wolframite-type InNbO4, O_i center; r2SCAN with HSE06 band edges (remark: further charges may be stable); full width at half maximum of the emission band at 300 K for electron capture at charge -1 0.81 eV
Mn3IrRhSe8 (Cm), at 2 GPa; GGA-PBEsol (remark: not the ground state); d_max from Ir to its first coordination shell 2.555 angstrom; volume change -11.96 %
ErPuI6 (R-3); r2SCAN+rVV10; electron density-of-states effective mass 14 m_e; conduction-band effective DOS at 300 K 1.4e+21 per cm³; energy of the next same-spin conduction band above the lowest conduction band 0.01 eV; m_h* (DOS) 17 m_e; effective DOS N_v (T = 300 K) 1.7e+21 per cm³; spacing between the uppermost valence band and the next one of like spin 0.12 eV
alpha-KrF2; r2SCAN+D3(BJ) (remark: doubtful); directionally averaged hole effective mass (harmonic mean) 3.149 m_e
WRuAl (P3_112, No. 151); GGA-PBEsol; minimum optical phonon frequency ω_min at the Γ point (imaginary modes negative) 74.92 cm^-1
In2Te2Se (I4_1md, No. 109); r2SCAN and r2SCAN+rVV10; ordinary index of refraction n_o (E ⊥ c) 2.484; n (E ∥ c) 2.388
TiNi5 (Cmmm, No. 65); r²SCAN; cell parameter a 3.530 angstrom; lattice constant b 10.56 angstrom; lattice parameter c 3.562 angstrom; density 8.534 g/cm^3; average nearest-neighbor distance 2.472 angstrom; minimum nearest-neighbour distance for Ni 2.439 angstrom
Tl3Cd2MnF9 (P-3m1, No. 164); r2SCAN+U; average Bader charge of Tl 0.89 e; average Bader charge of Cd 1.49 e; average Bader charge of Mn 1.66 e; average Bader charge of F -0.81 e
La2Fe5B4 (Fmmm, No. 69); r²SCAN; La 5d contribution to N(E_F) in states per eV per La atom 0.32; La 4f contribution to N(E_F) in states per eV per La atom 0.040; Fe 3d contribution to N(E_F) in states per eV per Fe atom 0.40; B 2p contribution to N(E_F) in states per eV per B atom 0.091
MgRuRh6 (P4/mmm); r²SCAN; Im ε_inter at ħω = 3 eV 18; Im ε_inter at ħω = 5 eV 4.9
Ba6Y2Ga4O15 (P2/c, No. 13); r²SCAN; calculated band gap 4.35 eV
MgPt2In (I4/mmm, No. 139); HSE; Debye temperature Θ_D from the average sound velocity 288.2 K
Hf2FeCd (P4/mmm, No. 123); PBEsol+DMFT; maximum long-time d-shell magnetic moment in the paramagnetic phase 0.415 μ_B; instantaneous d-shell moment (maximum over sites) 1.714 μ_B; mass enhancement m*/m 1.270
CaFe3Si2O8(OH) (P21/c); r2SCAN+U; number of electrons in occupied 3d states per Fe atom 6.0; centroid of the occupied Fe 3d PDOS (E_VBM = 0) -4.55 eV; number of electrons in occupied 1s states per H atom 0.3; centroid of the occupied H 1s PDOS (E_VBM = 0) -7.76 eV; number of electrons in occupied 3p states per Si atom 0.9; centroid of the occupied Si 3p PDOS (E_VBM = 0) -6.09 eV
ThZnAsN (R-3m, No. 166); r²SCAN; EFG tensor eigenvalue V_zz for N -0.76 ×10²¹ V/m²; electric field gradient asymmetry η at the nitrogen nucleus 0.00; magnitude of C_Q(N) 0.376 MHz; highest N NQR frequency 0.282 MHz
LaZrIr2Al (I-4m2); r²SCAN; volume per atom 20.8 Å^3/atom
Bi2Ga2Al2O9 (Pbam), at 300 K; r²SCAN; a-axis κ_ph within one 100 nm crystallite 3.0 W/(m·K); b-axis lattice thermal conductivity of a single 100 nm grain 3.4 W/(m·K); lattice thermal conductivity along the c axis within a single 100 nm grain 5.0 W/(m·K)
amorphous Co49Fe23Ta15Nb13; r²SCAN (remark: a learned potential made the glass; some cells are partly ordered; this method failed its lab check); vibrational thermal conductivity κ_vib (300 K) 0.64 W/(m·K)
Sc2TiNi9 (P4/mmm, No. 123); r²SCAN; Im ε_inter at ħω = 3 eV 22; Im ε_inter at ħω = 5 eV 7.9
Y5Si3N9 (110) (Cmce, No. 64); r²SCAN; surface ionization potential (IP) 4.62 eV
Sc2VAsO8 (I-4, No. 82); HSE; calculated band gap 4.12 eV
triclinic CuWO4 (P-1), on the r2SCAN structure; PBE0; calculated min. direct gap 4.36 eV
YMgRhIr (F-43m, No. 216); r²SCAN; CIE 1976 lightness 80; CIELAB red-green coordinate a* 2; CIE b* 9; C* value in CIELAB color space 9
HfZr4Cu (P4/mmm, No. 123); PET-MAD-S 1.6 (machine-learned potential); polycrystalline shear modulus in the Voigt-Reuss-Hill approximation 34.43 GPa; Young's modulus E in the Hill approximation 91.10 GPa; elastic stiffness constant C11 134.2 GPa; elastic stiffness constant C12 53.61 GPa; elastic stiffness constant C13 73.40 GPa; elastic stiffness constant C33 103.8 GPa
Ag2RuF8 (C2/m); r²SCAN (remark: without LO-TO splitting); highest phonon wavenumber at q = 0 (without LO–TO splitting) 642 cm^-1
Ca2Pd3InGa4 (P-4m2, No. 115); r²SCAN; number of electrons in occupied 4d states per Pd atom 9.3; centroid of the occupied Pd 4d PDOS (E_F = 0) -3.40 eV; number of electrons in occupied 5s states per In atom 1.0; centroid of the occupied In 5s PDOS (E_F = 0) -6.27 eV; number of electrons in occupied 5p states per In atom 2.3; centroid of the occupied In 5p PDOS (E_F = 0) -3.54 eV
Pb3CdTe3S (Pmmm, No. 47); HSE; formation energy -0.45 eV/atom
UCu2Ge2 (I4/mmm, No. 139); r²SCAN; net spin moment 0.55 μB/atom [observed: saturation moment per atom = 0.348 μB (single crystal, 2 K, SQUID magnetometry)]
Cd7HgSe8 (P3m1, No. 156); DD-PBE0; calculated band gap 1.04 eV
NiGeO3 (R-3); TASK (remark: doubtful); directionally averaged hole effective mass (harmonic mean) 6.084 m_e
SrTiF6·2H2O (P2_1/c, No. 14); r²SCAN; shortest O–H bond length 0.97 angstrom; shortest H–F bond length 1.75 angstrom; shortest Ti–F bond length 1.86 angstrom; shortest Sr–F bond length 2.45 angstrom
In4Se3S2 (C2/m, No. 12); r2SCAN+rVV10; density 4.93 g/cm^3; E_hull (compound itself excluded from the hull) 87 meV atom⁻¹; atomisation energy per atom 3.38 eV/atom